First-principles data

r²SCAN gives Cu<sub>7</sub>Pd<sub>6</sub> [I4/mmm, tetragonal] a bulk modulus K of 173 GPa.
r²SCAN gives B<sub>2</sub>Ir<sub>3</sub>La [P6/mmm, hexagonal] a bulk modulus K of 246 GPa.
r2SCAN+rVV10 gives trirutile-type Bi<sub>2</sub>MgO<sub>6</sub> a bulk modulus K of 147 GPa.
PET-OMAD-S (machine-learned potential) predicts that In<sub>2</sub>MgRh<sub>3</sub> [Cmmm, orthorhombic] has a bulk modulus K of 148 GPa.
MACE-MPA-0 (machine-learned potential) gives NbCo2Al6 [Fmmm] a bulk modulus K of 137 GPa.
r2SCAN+rVV10 gives HK<sub>3</sub>S<sub>2</sub> [P2<sub>1</sub>/c, monoclinic] a bulk modulus K of 15 GPa.
r2SCAN+D3 predicts that chalcopyrite As<sub>2</sub>CdSn has a bulk modulus K of 58 GPa.
r²SCAN predicts that MgO<sub>6</sub>Rh<sub>2</sub>Ru [R3, rhombohedral] has a bulk modulus K of 215 GPa.
r²SCAN gives InRuY [P-62m, hexagonal] a bulk modulus K of 108 GPa.
DFT-LDA gives Hg<sub>3</sub>STe<sub>3</sub>Zn [R3m, rhombohedral] a bulk modulus K of 51 GPa.
r2SCAN+rVV10 predicts that AgZn2InSe4 [I-42m] has a bulk modulus K of 61 GPa.
r²SCAN gives ilmenite-type O<sub>3</sub>TiZn [R-3, rhombohedral] a bulk modulus K of 194 GPa.
GGA-PBEsol gives HgLaOP [P4/nmm, tetragonal] a bulk modulus K of 76 GPa.
r2SCAN+rVV10 gives SbTm<sub>3</sub> [P4<sub>2</sub>/n, tetragonal] a bulk modulus K of 66 GPa.
r²SCAN predicts that Zr3Pt2CuIn2Sb [I-4m2] has a bulk modulus K of 129 GPa.
r²SCAN predicts that AuIrMg<sub>2</sub> [I4/mmm, tetragonal] has a bulk modulus K of 128 GPa.
AM05, Reuss's bound, as under hydrostatic pressure gives AgAuTe<sub>4</sub> [P2/c, monoclinic] a bulk modulus K of 32 GPa. When it is measured, the bulk modulus is 41.1 GPa (low-pressure monoclinic P2/c, single crystal, 300 K, high-pressure XRD).
r²SCAN gives La2ZnO2 [I4/mmm] a bulk modulus K of 57 GPa.
r²SCAN gives FePd3 [I4/mmm] a bulk modulus K of 184 GPa. Experimentally, FePd3 (atomically ordered cubic (Cu3Au type), Pm-3m) has a bulk modulus of 183 GPa (high-pressure powder neutron diffraction).
r²SCAN predicts that Au<sub>4</sub>Ga<sub>8</sub>SiSr [P4mm, tetragonal] has a bulk modulus K of 83 GPa.
r2SCAN+rVV10 predicts that As<sub>2</sub>Se<sub>3</sub> [P-1, triclinic] has a bulk modulus K of 16 GPa. Experiment gives As2Se3 (amorphous) a bulk modulus of 14.038 GPa (298 K, isothermal, ultrasonic interferometry).
r²SCAN gives GeTeZr<sub>2</sub> [R3m, rhombohedral] a bulk modulus K of 102 GPa.
r²SCAN predicts that ZrNiIrAl [F-43m] has a bulk modulus K of 192 GPa.
r²SCAN gives Ga2(HPO3)3 [P63/m] a bulk modulus K of 35 GPa.
r²SCAN predicts that GaPt<sub>4</sub>Si<sub>3</sub>Sr<sub>2</sub> [P-4m2, tetragonal] has a bulk modulus K of 125 GPa.
MACE-MPA-0 (machine-learned potential) predicts that Co8Ag [I4/mmm] has a bulk modulus K of 169 GPa.
r²SCAN gives MgReN3 [C2/c] a bulk modulus K of 103 GPa.
r²SCAN predicts that Mg<sub>2</sub>Ni<sub>9</sub>V [P4/mmm, tetragonal] has a bulk modulus K of 174 GPa.
B3LYP gives Ga<sub>5</sub>Gd<sub>3</sub>O<sub>12</sub> [Ia-3d, cubic] a bulk modulus K of 161 GPa. Experimentally, it has a bulk modulus of 173.02 GPa (garnet, single crystal, 293 K, Hill average of single-crystal constants, adiabatic, ultrasonic pulse).
GGA-PBEsol predicts that Ba<sub>3</sub>Bi<sub>2</sub>LiNa<sub>2</sub>Sb [Amm2, orthorhombic] has a bulk modulus K of 27 GPa.
r²SCAN predicts that O<sub>6</sub>SrV<sub>2</sub> [C2/c, monoclinic] has a bulk modulus K of 29 GPa.
r²SCAN gives HfMnSi<sub>2</sub> [Pbam, orthorhombic] a bulk modulus K of 150 GPa.